First-principles data

Calculations on the Mg(Ga) defect in GaAl7N8 in #8 with DFT-HSE06 (remark: further charges may be stable) yield a zero-phonon transition energy for electron capture by the q = 0 defect of 4.56 eV, a lattice reorganization energy λ (e⁻ capture, initial q = 0) of 0.68 eV, an average phonon energy ⟨ħω⟩ for electron trapping at a defect of charge 0 of 75 meV, a lower bound on the electron–phonon coupling strength (Huang–Rhys S) for electron capture at defect charge 0 of 9.0, a classical activation energy for non-radiative electron capture by a centre of charge 0 of 5.57 eV and a PL band maximum ħω_max for radiative capture of a CBM electron in charge state 0 of 3.89 eV. With r2SCAN+rVV10, we obtain for P4/mmm TiAl(110) on I4/mmm Bi2O2Se(103) a shortest distance across the interface of 1.87 angstrom. With DFT-r2SCAN, we obtain for MoGe2 (molybdenum digermanide) in #62 a DOS(EF) of 0.099 per eV per atom. With rSCAN, we obtain for VIr7 in #225 a V/N of 14.1 Å^3/atom. Calculations on NiMn5O12 in C2/m with r2SCAN+U+rVV10 yield a principal EFG component Vzz at the Ni site of -3.55 ×10²¹ V/m², an EFG asymmetry parameter η at the Ni site of 0.00, an abs(CQ) for Ni of 13.9 MHz and a highest nuclear quadrupole resonance frequency of nickel of 6.96 MHz. With DFT-HSE06, we obtain for the GdZnAsO(100) surface in #129 (thickness t = 7.9 Å) a magnetic moment per atom of 1.75 Bohr magnetons per atom. Calculations on VIrBe4 in #216 with DFT-PBEsol yield a shear modulus of 165 GPa and an E-modulus of 392 GPa. With DFT-HSE06, we obtain for the C(i)–As(Si) center in 4H-silicon carbide in #186 an ε(0/-) − Ev of 2.19 eV and an Ec − ε(0/-) of 0.95 eV. With rVV10, we obtain for TlGaSSe in #12 a lowest optical phonon frequency at Γ (imaginary shown as negative) of 30.06 cm⁻¹. With r2SCAN+rVV10, we obtain for Fm-3m Au(111) on Pnma Sr2Si(100) (remark: this method failed a lab check: work of separation) an ideal work of separation (W_sep) of 1.40 J/m². Calculations on Pt2Zn2Ga in #164 with DFT-PBEsol yield a K0 of 152 GPa. Calculations on the Zr4PtZn(100) surface in #12 (thickness t = 5.4 Å) with DFT-PBEsol yield a surface energy γ of 2.16 J/m². Calculations on Cu7Ge in #225 with BEEF-vdW yield a DOS within ~0.2 eV of EF of 0.268 states/eV per atom, a G_Hill of 41.24 GPa, a VRH-averaged elastic modulus E of 110.6 GPa, a stiffness matrix element C11 of 145.6 GPa, a stiffness matrix element C12 of 100.8 GPa and a stiffness matrix element C44 of 61.99 GPa. Calculations on perovskite KMgH3(110) on an orthorhombic LaCrO3(100) substrate with r2SCAN+rVV10 with HSE06 band edges yield a barrier height for holes going from the film to the substrate of 0.117 eV and a barrier height for electrons going from the substrate to the film of -0.674 eV. Calculations on Pb2MgSnTe4 in #160 ((11-20) in-plane biaxial strain of +2%, no out-of-plane cell relaxation) with DFT-HSE06 yield a lowest optical phonon frequency at Γ (imaginary shown as negative) of 29.41 cm⁻¹. With r2SCAN+rVV10, we obtain for a disordered solid solution of Cd0.938Pd0.062Se in #186 a V/N of 27.8 Å^3/atom. With DFT (LDA), we obtain for Ru5Pt4Mn in #123 (remark: not the ground state; doubtful) a DOS within ~0.2 eV of EF of 1.308 states/eV per atom. Calculations on TaMo3Fe8 in P3m1 with DFT-r2SCAN yield a magnetic moment per atom of 1.74 Bohr magnetons per atom. Calculations on CsAgC2 in C2/m with DFT-r2SCAN yield a mean clamped-ion dielectric constant of 3.092 and a long-wavelength index of refraction (isotropic average) of 1.758. With DFT-r2SCAN, we obtain for LaAu in Pnma a La 5d projected DOS at the Fermi level (states/eV per La atom) of 0.95, a La 4f projected DOS at the Fermi level (states/eV per La atom) of 0.12 and an Au 5d projected DOS at the Fermi level (states/eV per Au atom) of 0.050. With r2SCAN+rVV10 shifted to the HSE06 gap, we obtain for C8H15ClFNO4 in #2 a direct absorption onset at α = 1 μm⁻¹ of 6.27 eV, a calculated excess of the optical onset over the energy gap of 0.02 eV, a direct absorption onset at α = 10 μm⁻¹ of 7.45 eV, a direct absorption coefficient at 589 nm of 0.00 per μm and a photovoltaic efficiency limit of a 0.5 μm film from direct optical transitions of 0.0 %. Calculations on conduction-band electrons in GaAlP2 in #160 with HSE06 with spin–orbit coupling yield a Seebeck coefficient α for a doping density of 1e+18/cm³ at 600 K of -584 uV/K, a Seebeck coefficient α for a doping density of 1e+19/cm³ at 600 K of -386 uV/K, a Seebeck coefficient α for a doping density of 1e+20/cm³ at 600 K of -197 uV/K and a Seebeck coefficient α for a doping density of 1e+21/cm³ at 600 K of -75 uV/K. Calculations on Bi3SbTe6 in #11 with r2SCAN shifted to the HSE06 gap with spin–orbit coupling yield a calculated excess of the optical onset over the energy gap of 0.04 eV, a direct absorption onset at α = 10 μm⁻¹ of 0.93 eV, a direct absorption coefficient at 589 nm of 70 per μm and a photovoltaic efficiency limit of a 0.5 μm film from direct optical transitions of 16.9 %. With DFT-r2SCAN, we obtain for the 99Ru Mössbauer resonance in La2RuPdN in #123 a Ru isomer shift relative to Ru metal of 0.04 mm/s, a nuclear quadrupole coupling constant of ruthenium of -1.64 mm/s, a principal EFG component Vzz at the Ru site of -21.1 ×10²¹ V/m² and an EFG asymmetry parameter η at the Ru site of 0.00. With r2SCAN+rVV10, we obtain for K3Bi2PuS6 in #12 a magnetic moment per atom of 0.00 Bohr magnetons per atom. Calculations on Na2HPO3 in P21/c (at 300 K) with DFT-r2SCAN yield a cubic-to-harmonic force ratio in percent at classical thermal displacements of 16. With DFT-r2SCAN, we obtain for YPt4GaAl2 in #166 a V/N of 16.9 Å^3/atom. With DFT-HSE06, we obtain for Fr2K(CO3)2 in #12 a size of the largest magnetic moment inside any oxygen atomic sphere of 0.11 μ_B. Calculations on SrAu2BiSb in P21/m with r2SCAN+rVV10 yield a shear modulus of 21.2 GPa, an E-modulus of 57.5 GPa, a Poisson's ratio ν of 0.36, a mass per unit volume of 10.2 g/cc, a modulus of hydrostatic compression of 68.1 GPa and a universal elastic anisotropy index of 0.49. Experimentally, CaCo2As2 (I4/mmm) has an ordered moment of 0.37 μB (for Co, 10 K, saturation magnetisation). Calculations on CaCo2As2 in #139 with DFT-HSE06 yield a DOS within ~0.2 eV of EF of 0.286 states/eV per atom, a spin polarisation near the Fermi level of 7.63 % and a max. atomic spin moment ms of 1.029 μ_B. Calculations on HfCuBi in #51 with r2SCAN+rVV10 yield a DOS(EF) of 0.51 per eV per atom. With r2SCAN+rVV10, we obtain for Rb2SnBr5Cl in #107 an E_above_hull of 3 meV atom⁻¹, an E_coh per atom of 3.01 eV per atom, a mass per unit volume of 4.15 g/cc and a formation energy E_f calculated with spin–orbit coupling (SOC) of -1.465 eV per atom.